{"formula": "CsRbNaBi", "sg": "P3̄m1", "xc": "HSE06", "calculated band gap [eV]": 0.5}
{"formula": "PtTi₂Se₆", "sg": "C2/m", "xc": "r2SCAN+rVV10", "calculated band gap [eV]": 0.0}
{"formula": "cadmium metasilicate", "sg": "Pm3̄m", "xc": "HSE06", "calculated band gap [eV]": 2.5, "experiment": "CdSiO3 (P21/c): band gap = 5.1 eV (powder, 10 K, synchrotron UV-VUV luminescence excitation edge)"}
{"formula": "NiTi", "sg": "Pnma", "xc": "PBEsol", "calculated band gap [eV]": 0.0, "experiment": "NiTi (phase not stated): band gap = 0 eV (metallic, no gap)"}
{"formula": "Mg₃Co₃(AsO₄)₄", "sg": "P2₁/c", "xc": "HSE06", "calculated band gap [eV]": 4.0}
{"formula": "SiNF", "sg": "Pmn2₁", "xc": "GW (G0W0 from r2SCAN)", "calculated band gap [eV]": 8.5}
{"formula": "Ba₃OS₂", "sg": "P3̄m1", "xc": "PBEsol", "calculated band gap [eV]": 2.0}
{"formula": "Al₆As₅Sb", "sg": "Pmm2", "xc": "TASK", "calculated band gap [eV]": 1.8}
{"formula": "AgPdIrO₄", "sg": "Imma", "xc": "HSE06", "calculated band gap [eV]": 0.5}
{"formula": "AuVS₂", "sg": "R3̄m", "case": "external pressure of 15 GPa", "xc": "PBEsol", "calculated band gap [eV]": 0.0}
{"formula": "Co₂Ir₂Ni", "sg": "Cm", "xc": "PBEsol", "calculated band gap [eV]": 0.0}
{"formula": "A-site-ordered perovskite BiCu₃Mn₄O₁₂", "xc": "HSE06", "calculated band gap [eV]": 0.0}
{"formula": "FeScSe₃", "sg": "Cmme", "xc": "r2SCAN+rVV10", "calculated band gap [eV]": 0.2}
{"formula": "Ti₂IrNi₃", "sg": "R3̄m", "xc": "HSE06", "calculated band gap [eV]": 0.0}
{"formula": "MgAu₅P", "sg": "P4/mmm", "xc": "LAK", "calculated band gap [eV]": 0.0}
{"formula": "LiBeP", "sg": "P4/nmm", "xc": "HSE06", "calculated band gap [eV]": 1.8}
{"formula": "CsSc₃Ta₂W₂O₁₆", "sg": "P2/c", "xc": "HSE06", "calculated band gap [eV]": 5.0}
{"formula": "La₃SnO", "sg": "Pm3̄m", "xc": "r2SCAN+rVV10", "calculated band gap [eV]": 0.0}
{"formula": "MgCd₂Zn₂S₅", "sg": "Imm2", "case": "under biaxial strain of +1% in the (001) plane", "xc": "HSE06", "calculated band gap [eV]": 2.8}
{"formula": "NaCaLaBr6", "sg": "P3", "case": "-0.75% biaxial strain in the (11-20) plane", "xc": "LDA", "calculated band gap [eV]": 3.1}
{"formula": "Sc₃Zr₃TiN₈", "sg": "R3̄m", "xc": "r2SCAN", "calculated band gap [eV]": 0.0}
{"formula": "YSc4Ru5", "sg": "P4/mmm", "xc": "vdW-DF2", "calculated band gap [eV]": 0.0}
{"formula": "CrCoP", "sg": "Pnma", "xc": "HSE06", "calculated band gap [eV]": 0.0}
{"formula": "rubidium lead bromide", "sg": "R3̄c", "xc": "PBEsol", "calculated band gap [eV]": 2.0}
{"formula": "cesium perbromate", "sg": "I4₁/amd", "xc": "HSE06", "calculated band gap [eV]": 5.6}
{"formula": "Ba4NTe", "sg": "C2/c", "xc": "HSE06", "calculated band gap [eV]": 0.0}
{"formula": "Pb₃Se₂Br₂", "sg": "C2/m", "xc": "HSE06", "calculated band gap [eV]": 1.7, "experiment": "Pb3Se2Br2 (cubic): band gap = 1.48 eV"}
{"formula": "CsCl-type MnZn", "xc": "r2SCAN", "calculated band gap [eV]": 0.0}
{"formula": "Zn₂SnSe₄", "sg": "I4̄", "xc": "HSE06", "calculated band gap [eV]": 1.8}
{"formula": "WO(PO₄)", "sg": "Pna2₁", "xc": "HSE06", "calculated band gap [eV]": 0.8}
{"formula": "Na₂Ba₆Mn₂Ru₂O₁₇", "sg": "P6₃/mmc", "xc": "HSE06", "calculated band gap [eV]": 2.9}
{"formula": "Zr₅Ga₃", "sg": "P6₃/mcm", "xc": "r2SCAN", "calculated band gap [eV]": 0.0, "experiment": "band gap = 0 eV (D8_8 (Mn5Si3 type), a metal, no gap)"}